Ca8SnGeP2 (space group No. 139), at 2 GPa by DFT-LDA (remark: without LO-TO splitting) => maximum zone-center phonon frequency (no LO-TO splitting) 244 cm-1
lanthanum orthoniobate (space group No. 88) by r2SCAN meta-GGA (remark: without LO-TO splitting) => maximum zone-center phonon frequency (no LO-TO splitting) 807 cm-1 [lab value: LaNbO4 (monoclinic fergusonite, C2/c): highest zone-centre phonon 803.4 cm⁻¹ (powder, 300 K, Raman spectroscopy)]